First-principles data

| Compound | Space group | System | Method | Remark | Result | experimental value |
|---|---|---|---|---|---|---|
| a-O0.5714In0.1429Ga0.1429Zn0.1429 | - | point defect Se_In, site-averaged | r2SCAN meta-GGA | the same calculation in HSE06 failed its lab check; a learned potential made the glass | transition level above valence band (+2/+1) -0.28 eV; transition level above valence band (+1/0) 2.30 eV | - |
| C3H9AlO9 | R-3 | - | r2SCAN + spin-orbit coupling | - | valence spin splitting 0.00 meV; valence spin splitting coefficient α 0.00 eV Å; conduction spin splitting 0.00 meV; conduction spin splitting coefficient α 0.00 eV Å | - |
| MgSO4 | I-4 | uniaxially strained by -1% along [001] | B1WC | - | calculated smallest direct gap 7.449 eV; energy relative to the unstrained cell 0.118 meV/atom; uniaxial stress, positive in tension -0.169 GPa | - |
| MoCo5 | Cmmm | (100) plane strained biaxially by -1.5% | BEEF-vdW | - | density of states within about 0.2 eV of the Fermi level 1.164 states/eV per atom; spin polarisation near the Fermi level -40.03 %; largest spin moment on one atom 1.381 μB | - |
| Rb2TiO3 | Cmce | at a temperature of 300 K | r2SCAN meta-GGA | - | lattice thermal conductivity within one 100 nm grain (a) 1.7 W/(m K); lattice thermal conductivity within one 100 nm grain (b) 0.74 W/(m K); lattice thermal conductivity within one 100 nm grain (c) 0.81 W/(m K) | - |
| CaZn2N2 | P-3m1 | - | r2SCAN meta-GGA | - | quadrupole coupling size (Zn) 13.7 MHz; highest NQR line (Zn) 4.10 MHz; field gradient Vzz (N) -0.048 ×10²¹ V/m²; field gradient's asymmetry (N) 0.00; quadrupole coupling size (N) 0.024 MHz; highest NQR line (N) 0.018 MHz | - |
| Zn3Se2Te | P3m1 | - | DFT (PBEsol) | - | hole mass (harmonic mean over directions) 0.205 m_e; shear modulus (Hill average) 26.98 GPa; Young's modulus (Hill average) 70.29 GPa; elastic constant C11 101.4 GPa; elastic constant C12 40.65 GPa | - |
| LaAu2GaSn (100) | P4/nmm | d_slab = 9.1 Å | r2SCAN meta-GGA | - | surface energy 1.0 J/m2 | - |
| Na2CdSi2S6 | Cc | - | r2SCAN + spin-orbit coupling | - | valence spin splitting 4 meV; valence spin splitting coefficient α 0.06 eV Å; conduction spin splitting 0.00 meV | - |
| FeRhIr2 | P4/mmm | - | r2SCAN meta-GGA | - | sizes of spin moments (with spin-orbit coupling, Fe) 2.99 μB; sizes of spin moments (with spin-orbit coupling, Rh) 0.29 μB | - |
| CaRh3O6 | P21/m | - | HSE06 hybrid DFT | - | calculated least direct gap 1.40 eV | - |
| AgIn (10-10) | P6/mmm | d_slab = 8.2 Å | HSE06 hybrid DFT | doubtful | density of states within about 0.2 eV of the Fermi level 0.284 states/eV per atom | - |
| MoNi4 | I4/m | - | HSE12 | - | calculated band gap 0.0 eV | band gap = 0 eV (metallic, no gap) |
| TiMn2Al5 | I4/mmm | - | r2SCAN meta-GGA | - | interband ε2 (0.5 eV) 48; interband ε2 (0.75 eV) 31; interband ε2 (1 eV) 35; interband ε2 (1.25 eV) 35; interband ε2 (1.5 eV) 28; interband ε2 (2 eV) 25 | - |
| SrGdCrO4 | I4mm | - | r2SCAN + spin-orbit coupling | - | orbital moments (spins along [1 −1 0], Cr) -0.023 μB; orbital moments (spins along c, Cr) -0.021 μB | - |
| TiCu2Si2 | I4/mmm | - | r2SCAN meta-GGA | - | states at the Fermi level 0.22 per eV per atom | - |
| Ba2Ca2As2O | I4/mmm | at 300 K | r2SCAN+rVV10 | - | cubic forces at classical thermal displacements percent of harmonic 16; four phonon percent of heat carrying phonons scattering 8; tunnelling percent of conductivity 3 | - |
| cubic LaNiO3 | - | - | r2SCAN+U | - | plasma frequency 3.46 eV; rms Fermi velocity 6.99 ×10⁵ m/s; resistivity times mean free path 29.4 ×10⁻¹⁶ Ω m²; spin polarisation of current 100 % | - |
| AlGa | C2/m | periodic 2/2 multilayer | WC | - | density of states within about 0.4 eV of the Fermi level 0.376 states/eV per atom | - |
| Sr(111) on Ga2O3(100) (β-gallia structure) | - | - | r2SCAN+rVV10 with HSE06 band edges | - | electron barrier -0.31 eV | - |
| Fe3BO6 | Pnma | at 600 K | r2SCAN+U | - | frequency below which heat is carried (50%) 87 cm-1; frequency below which heat is carried (90%) 226 cm-1 | - |
| Mn4CoTe6 | R-3 | - | PBEsol+DMFT | - | largest lasting moment of a d shell in the paramagnet 3.276 μB; largest instantaneous moment of a d shell 3.475 μB | - |
| Mg3RuGa2 | Immm | - | r2SCAN meta-GGA | - | elastic constant (C11) 127 GPa; elastic constant (C12) 48.3 GPa; elastic constant (C13) 76.9 GPa; elastic constant (C22) 148 GPa; elastic constant (C23) 24.5 GPa; elastic constant (C33) 126 GPa | - |
| BaAuPuS3 | Cmcm | - | r2SCAN meta-GGA | - | site moments (Pu) 4.77 μB | - |
| MgAsF5 | Immm | - | AM05 | doubtful: the cell is unstable against strain in DFT | shear modulus (Hill average) 32.69 GPa; Young's modulus (Hill average) 82.92 GPa; Poisson's ratio (Hill average) 0.268; longitudinal speed of sound in a polycrystal 5.448 km/s; transverse speed of sound in a polycrystal 3.066 km/s; elastic Debye temperature 429.2 K | - |
| CeCoNiAs2 | P4/nmm | -3.6% strain along [110], no Poisson relaxation | DFT (PBEsol) | - | density of states within about 0.2 eV of the Fermi level 0.745 states/eV per atom; energy relative to the unstrained cell 15.59 meV/atom; uniaxial stress, positive in tension -9.110 GPa | - |
| Y2NiPt3Al4 | P-4m2 | - | r2SCAN meta-GGA | - | mean Bader charge (Y) 1.81 e; mean Bader charge (Ni) -1.07 e; mean Bader charge (Pt) -3.24 e; mean Bader charge (Al) 1.79 e | - |
| Mo2IrCo5 | Amm2 | - | r2SCAN meta-GGA | - | formation energy 0.0 eV/atom | - |
| Mg2CdO3 | P-3m1 | - | MGGAC | - | calculated band gap 3.0 eV | - |
| AcIn2PuTe4 | P2/m | - | r2SCAN+rVV10 | - | volume 37 Å³/atom | - |
| bixbyite In2O3 | Ia-3 | O vacancy | DD-RSH-CAM | further charges may be stable | transition level above valence band (+2/+1) 3.25 eV; transition level below conduction band (+2/+1) 0.45 eV; transition level above valence band (+1/0) 3.48 eV; transition level below conduction band (+1/0) 0.22 eV | - |
| Ti3Rh4Cu | P4/mmm | - | r2SCAN meta-GGA | - | unscreened plasma energy of free electrons 3.50 eV; least unscreened plasma energy over polarisations 3.09 eV; lowest plasmon 10.73 eV; sunlight absorbed by an opaque piece 43 %; daylight through a 10 nm film 17 %; width of hyperbolic range 0.00 eV | - |